LiCoO2 (alpha-NaFeO2 type, R-3m, hexagonal axes, 12 atoms per cell) by measurement -> unit-cell volume 96.53 Å³, or 8.04 Å³ per atom
C4HCl2KO4 (P1, Z = 2, 90 K, diffraction) by measurement -> unit-cell volume 342.6 Å³, or 14.28 Å³ per atom
In5Cl9 (R-3c, hexagonal axes, Z = 6, diffraction) by measurement -> unit-cell volume 2353 Å³, or 28.01 Å³ per atom
CuBi2O4 (kusachiite, P4/ncc, 28 atoms per cell, powder X-ray diffraction) by measurement -> unit-cell volume 425 Å³, or 15.18 Å³ per atom
SrPt2Sb2 (CaBe2Ge2 type, P4/nmm, Z = 2, earlier literature report of tetragonal cell) by measurement -> unit-cell volume 223.8 Å³, or 22.38 Å³ per atom
C9H11Br2HgS (P-1, Z = 2, 293 K, diffraction) by measurement -> unit-cell volume 606.8 Å³, or 12.64 Å³ per atom
FeO (Fm-3m, 8 atoms per cell, 298 K, diffraction) by measurement -> unit-cell volume 80.96 Å³, or 10.12 Å³ per atom
SmH3 (HoH3 type, P-3c1, 24 atoms per cell) by measurement -> unit-cell volume 254 Å³, or 10.58 Å³ per atom
K2SiF6 (Fm-3m, 36 atoms per cell, powder, Debye-Scherrer X-ray diffraction) by measurement -> unit-cell volume 537.4 Å³, or 14.93 Å³ per atom
LaVO3 (cubic perovskite, Pm-3m, Z = 1, 1373 K, X-ray diffraction) by measurement -> unit-cell volume 62.1 Å³, or 12.42 Å³ per atom
Co3BPO7 (Cm, Z = 4, diffraction) by measurement -> unit-cell volume 528.2 Å³, or 11.00 Å³ per atom
LiBeH4NF4 (Pca21, 44 atoms per cell, diffraction) by measurement -> unit-cell volume 411.4 Å³, or 9.35 Å³ per atom
C5H4O2N3Cl (Pnma, Z = 4, 296 K, diffraction) by measurement -> unit-cell volume 669.1 Å³, or 11.15 Å³ per atom
TlBa2Ca2Cu3O9 (Tl1223, P4/mmm, 17 atoms per cell, oxygen-deficient) by measurement -> unit-cell volume 236.3 Å³, or 13.90 Å³ per atom
LaZn (Pm-3m, 2 atoms per cell, diffraction) by measurement -> unit-cell volume 53.11 Å³, or 26.56 Å³ per atom
Ta (tetragonal beta-uranium type, P42/mnm, 30 atoms per cell, X-ray diffraction) by measurement -> unit-cell volume 552.1 Å³, or 18.40 Å³ per atom
MgH2Se2O8 (P21/c, Z = 2, diffraction) by measurement -> unit-cell volume 317.8 Å³, or 12.22 Å³ per atom
Cs2KVF6 (Fm-3m, 40 atoms per cell, diffraction) by measurement -> unit-cell volume 740.5 Å³, or 18.51 Å³ per atom
Sc (alpha, hcp, P63/mmc, 2 atoms per cell, 298 K) by measurement -> unit-cell volume 49.94 Å³, or 24.97 Å³ per atom
BaH4Cl2O2 (P21/c, Z = 4, diffraction) by measurement -> unit-cell volume 522.8 Å³, or 14.52 Å³ per atom
ReB2 (hexagonal ReB2 type, P63/mmc, 6 atoms per cell, powder X-ray diffraction) by measurement -> unit-cell volume 54.53 Å³, or 9.09 Å³ per atom
PdTe2 (CdI2 type, P-3m1, Z = 1, polycrystal) by measurement -> unit-cell volume 72.37 Å³, or 24.12 Å³ per atom
CuC5O2N3H5Br (P21/c, 68 atoms per cell, 100 K, diffraction) by measurement -> unit-cell volume 787.7 Å³, or 11.58 Å³ per atom
USi2Ru2 (I4/mmm, 10 atoms per cell, diffraction) by measurement -> unit-cell volume 163.2 Å³, or 16.32 Å³ per atom